crystal & symmetry & experiment & theory & result \\
\hline
CaCo$_6$P$_4$ & P$\bar{6}$m2 & - & r2SCAN meta-GGA & elastic constant C$_{11}$ 341 GPa; elastic constant C$_{12}$ 94.7 GPa; elastic constant C$_{13}$ 131 GPa; elastic constant C$_{33}$ 319 GPa; elastic constant C$_{44}$ 98.7 GPa \\
Tm$_2$RuB$_6$ & Pbam & - & r2SCAN meta-GGA & elastic constant C$_{11}$ 494 GPa; elastic constant C$_{12}$ 65.2 GPa; elastic constant C$_{13}$ 103 GPa; elastic constant C$_{22}$ 508 GPa; elastic constant C$_{23}$ 92.5 GPa; elastic constant C$_{33}$ 437 GPa \\
K3Ni2O4 & P21/m & - & r2SCAN+U & elastic constant C$_{11}$ 67.6 GPa; elastic constant C$_{12}$ 28.0 GPa; elastic constant C$_{13}$ 40.8 GPa; elastic constant C$_{22}$ 118 GPa; elastic constant C$_{23}$ 20.3 GPa; elastic constant C$_{33}$ 80.0 GPa \\
BaCu$_2$ZrS$_4$ & I222 & - & r2SCAN meta-GGA & elastic constant C$_{11}$ 83.4 GPa; elastic constant C$_{12}$ 25.1 GPa; elastic constant C$_{13}$ 21.8 GPa; elastic constant C$_{22}$ 44.2 GPa; elastic constant C$_{23}$ 17.4 GPa; elastic constant C$_{33}$ 58.4 GPa \\
Sr$_3$Zn$_4$Sn$_2$ & C2/m & - & r2SCAN meta-GGA & elastic constant C$_{46}$ -5.8 GPa \\
Au$_2$SbTe$_2$ & P$\bar{3}$m1 & - & r2SCAN+rVV10 & elastic constant C$_{11}$ 51.5 GPa; elastic constant C$_{12}$ 17.1 GPa; elastic constant C$_{13}$ 40.3 GPa; elastic constant C$_{33}$ 71.5 GPa; elastic constant C$_{44}$ 4.8 GPa; elastic constant C$_{14}$ -6.3 GPa \\
CrWF$_6$ & R$\bar{3}$ & - & r2SCAN+U & elastic constant C$_{11}$ 60.1 GPa; elastic constant C$_{12}$ -0.8 GPa; elastic constant C$_{13}$ 32.3 GPa; elastic constant C$_{33}$ 73.0 GPa; elastic constant C$_{44}$ 53.7 GPa; elastic constant C$_{14}$ -28.0 GPa \\
BaIn$_2$Se$_4$ & Cccm & - & r2SCAN+rVV10 & elastic constant C$_{44}$ 15.1 GPa; elastic constant C$_{55}$ 12.4 GPa; elastic constant C$_{66}$ 18.5 GPa \\
C$_{12}$H$_8$Ag$_3$N$_3$O$_7$ & P$\bar{1}$ & - & r2SCAN+rVV10 & elastic constant C$_{24}$ 2.2 GPa; elastic constant C$_{25}$ -3.2 GPa; elastic constant C$_{26}$ -1.3 GPa; elastic constant C$_{34}$ -6.8 GPa; elastic constant C$_{35}$ -17.9 GPa; elastic constant C$_{36}$ -2.5 GPa \\
Zr$_2$PdGa$_8$ & P4/mmm & - & r2SCAN meta-GGA & elastic constant C$_{11}$ 161 GPa; elastic constant C$_{12}$ 62.9 GPa; elastic constant C$_{13}$ 85.4 GPa; elastic constant C$_{33}$ 169 GPa; elastic constant C$_{44}$ 43.2 GPa; elastic constant C$_{66}$ 34.9 GPa \\
Pd$_6$Au$_5$Al & Immm & - & r2SCAN meta-GGA & elastic constant C$_{11}$ 223 GPa; elastic constant C$_{12}$ 159 GPa; elastic constant C$_{13}$ 105 GPa; elastic constant C$_{22}$ 178 GPa; elastic constant C$_{23}$ 168 GPa; elastic constant C$_{33}$ 224 GPa \\
IrN$_2$ (iridium pernitride) & P2$_1$/c & - & r2SCAN meta-GGA & elastic constant C$_{46}$ -33.9 GPa \\
Tl$_5$Se$_2$Br & I4/mcm & - & r2SCAN+rVV10 & elastic constant C$_{11}$ 50.9 GPa; elastic constant C$_{12}$ 24.0 GPa; elastic constant C$_{13}$ 15.8 GPa; elastic constant C$_{33}$ 41.6 GPa; elastic constant C$_{44}$ 11.9 GPa; elastic constant C$_{66}$ 14.9 GPa \\
CaAuZn$_2$Sn & I4mm & - & r2SCAN meta-GGA & elastic constant C$_{11}$ 87.8 GPa; elastic constant C$_{12}$ 44.0 GPa; elastic constant C$_{13}$ 65.7 GPa; elastic constant C$_{33}$ 98.1 GPa; elastic constant C$_{44}$ 15.2 GPa; elastic constant C$_{66}$ 16.5 GPa \\
YbB12 & Fm-3m & C44 177.4 GPa (by ultrasonic pulse echo, on a single crystal) & r2SCAN meta-GGA & elastic constant C$_{11}$ 425 GPa; elastic constant C$_{12}$ 110 GPa; elastic constant C$_{44}$ 245 GPa \\
DyWO$_4$Br & P$\bar{1}$ & - & r2SCAN meta-GGA & elastic constant C$_{24}$ 2.6 GPa; elastic constant C$_{25}$ -0.8 GPa; elastic constant C$_{26}$ 3.4 GPa; elastic constant C$_{34}$ 4.1 GPa; elastic constant C$_{35}$ 4.0 GPa; elastic constant C$_{36}$ 0.6 GPa \\
ScMgIrZn & F$\bar{4}$3m & - & r2SCAN meta-GGA & elastic constant C$_{11}$ 147 GPa; elastic constant C$_{12}$ 102 GPa; elastic constant C$_{44}$ 71.6 GPa \\
TmCuB5O10 & Ibam & - & r2SCAN meta-GGA & elastic constant C$_{11}$ 124 GPa; elastic constant C$_{12}$ 67.0 GPa; elastic constant C$_{13}$ 50.0 GPa; elastic constant C$_{22}$ 325 GPa; elastic constant C$_{23}$ 189 GPa; elastic constant C$_{33}$ 478 GPa \\
Pb2CoTeO6 & R-3 & - & r2SCAN+U & elastic constant C$_{15}$ 15.6 GPa \\
NaH$_3$Se$_2$O$_6$ (sodium trihydrogen selenite) & P2$_1$/c & - & r2SCAN meta-GGA & elastic constant C$_{46}$ -1.1 GPa \\
Rb$_2$(OH)Br & P2$_1$/m & - & r2SCAN+rVV10 & elastic constant C$_{11}$ 29.1 GPa; elastic constant C$_{12}$ 8.3 GPa; elastic constant C$_{13}$ 10.0 GPa; elastic constant C$_{22}$ 34.6 GPa; elastic constant C$_{23}$ 18.3 GPa; elastic constant C$_{33}$ 31.9 GPa \\
V$_9$Se$_8$ & P1 & - & r2SCAN meta-GGA & elastic constant C$_{45}$ -1.2 GPa; elastic constant C$_{46}$ 8.1 GPa; elastic constant C$_{56}$ 3.7 GPa \\
Hf$_3$TaC$_4$ & Cmmm & - & r2SCAN meta-GGA & elastic constant C$_{11}$ 549 GPa; elastic constant C$_{12}$ 116 GPa; elastic constant C$_{13}$ 141 GPa; elastic constant C$_{22}$ 589 GPa; elastic constant C$_{23}$ 115 GPa; elastic constant C$_{33}$ 549 GPa \\
Al$_4$SnO$_7$ & Pmn2$_1$ & - & r2SCAN meta-GGA & elastic constant C$_{44}$ 22.9 GPa; elastic constant C$_{55}$ 30.1 GPa; elastic constant C$_{66}$ 46.5 GPa \\